Calculated properties

CdBiSb (space group C2/m) was studied in r²SCAN+rVV10, where its energy above hull (E_hull) equals 124 meV atom⁻¹, its E_coh equals 2.15 eV per atom, its Fermi-level density of states equals 0.39 per eV per atom, its unenhanced Sommerfeld coefficient γ equals 2.79 mJ/(mol K²), its density equals 8.56 g/cm³ and its SOC-corrected formation energy equals 0.080 eV per atom.

Os11IrSi12 (space group P3) was studied in r²SCAN, harmonic, where its band-edge frequency ratio f_upper/f_lower of the first phononic bandgap calculated with r2SCAN (1 if no gap exists) equals 1.27, its r2SCAN zero-point vibrational energy equals 46.2 meV atom⁻¹ and its r2SCAN vibrational entropy at 298 K equals 643 J/(mol K).

Within r²SCAN+rVV10, BaSeF (space group #12) is found to have a lattice vibrational entropy at 50 K of 15.9 J/(mol K), a lattice vibrational entropy at 100 K of 43.8 J/(mol K), a lattice vibrational entropy at 200 K of 85.5 J/(mol K), a lattice vibrational entropy at 298 K of 113.1 J/(mol K), a lattice vibrational entropy at 600 K of 164.1 J/(mol K) and a lattice vibrational entropy at 1000 K of 201.9 J/(mol K).

TaPt₃Cu (space group #15) was studied in r²SCAN, where its energy above hull (E_hull) equals 63 meV atom⁻¹, its E_coh equals 6.34 eV per atom, its Fermi-level density of states equals 0.45 per eV per atom, its unenhanced Sommerfeld coefficient γ equals 5.25 mJ/(mol K²), its density equals 18.4 g/cm³ and its SOC-corrected formation energy equals -0.543 eV per atom.

Within r²SCAN, Ag6AuBi (space group P-6m2) is found to have an energy above hull (E_hull) of 66 meV atom⁻¹, an E_coh of 2.83 eV per atom, a Fermi-level density of states of 0.25 per eV per atom, an unenhanced Sommerfeld coefficient γ of 4.64 mJ/(mol K²), a density of 11.6 g/cm³ and a SOC-corrected formation energy of 0.048 eV per atom.

Within a learned potential, harmonic, on a structure that the potential relaxed and DFT didn't, Ca₃Al₂GeAs (space group #44) is found to have an upper-to-lower edge frequency ratio of the lowest phonon band gap (machine-learning potential, 1 if no gap) of 1.17, a MLIP zero-point energy E_ZPE of 32.2 meV atom⁻¹ and a vibrational entropy at 298 K by a learned potential of 231.7 J/(mol K).

Within r²SCAN, Mg₂Zr (space group #12) is found to have an energy above hull (E_hull) of 25 meV atom⁻¹, an E_coh of 3.03 eV per atom, a Fermi-level density of states of 0.65 per eV per atom, an unenhanced Sommerfeld coefficient γ of 4.59 mJ/(mol K²) and a density of 3.46 g/cm³.

Sc₃RuB₇ (space group #63) was studied in r²SCAN, where its energy above hull (E_hull) equals 23 meV atom⁻¹, its E_coh equals 6.44 eV per atom, its Fermi-level density of states equals 0.28 per eV per atom, its unenhanced Sommerfeld coefficient γ equals 7.3 mJ/(mol K²) and its density equals 4.63 g/cm³.

Within r²SCAN+rVV10, Sr₂AgAuAs₂ (space group #187) is found to have an energy above hull (E_hull) of 1 meV atom⁻¹, an E_coh of 3.82 eV per atom, a Fermi-level density of states of 0.019 per eV per atom, an unenhanced Sommerfeld coefficient γ of 0.24 mJ/(mol K²), a density of 7.15 g/cm³ and a SOC-corrected formation energy of -0.989 eV per atom.

Within r²SCAN, AgGa3 (space group Pmm2) is found to have an energy above hull (E_hull) of 79 meV atom⁻¹, an E_coh of 2.77 eV per atom, a Fermi-level density of states of 0.28 per eV per atom, an unenhanced Sommerfeld coefficient γ of 2.68 mJ/(mol K²) and a density of 7.36 g/cm³.

CeCo9Si4 (space group I4/mcm) was studied in r²SCAN, where its energy above hull (E_hull) equals 0.0 meV atom⁻¹, its E_coh equals 5.05 eV per atom, its Fermi-level density of states equals 0.42 per eV per atom, its unenhanced Sommerfeld coefficient γ equals 13.7 mJ/(mol K²) and its density equals 7.60 g/cm³. In experiments on it, the Sommerfeld coefficient is 190 mJ/(mol K²) (roughly, from the heat capacity).

Ba₄NiBiO₈ (space group #65) (+4.5% uniaxial strain along [001]) was studied in PBEsol+DMFT, where its Sommerfeld coefficient γ equals 17.37 mJ/(mol K²).

Within r²SCAN, Ti₁₀Ga₃Sb₃ (space group #189) is found to have an energy above hull (E_hull) of 48 meV atom⁻¹, an E_coh of 4.48 eV per atom, a Fermi-level density of states of 0.61 per eV per atom, an unenhanced Sommerfeld coefficient γ of 23.0 mJ/(mol K²), a density of 6.23 g/cm³ and a SOC-corrected formation energy of -0.541 eV per atom.

InNb2S4 (space group Imm2) was studied in r²SCAN, where its energy above hull (E_hull) equals 19 meV atom⁻¹, its E_coh equals 5.01 eV per atom, its Fermi-level density of states equals 0.36 per eV per atom, its unenhanced Sommerfeld coefficient γ equals 5.95 mJ/(mol K²) and its density equals 4.58 g/cm³.

Zr₃Co₃Zn₂Hg (space group #38) (Amm2 order with 33% unlike pairs) was studied in PBEsol+DMFT, where its Sommerfeld coefficient γ equals 22.689 mJ/(mol K²).

Within PBEsol+DMFT, VZrCN (space group #109) is found to have a Sommerfeld coefficient γ of 8.232 mJ/(mol K²).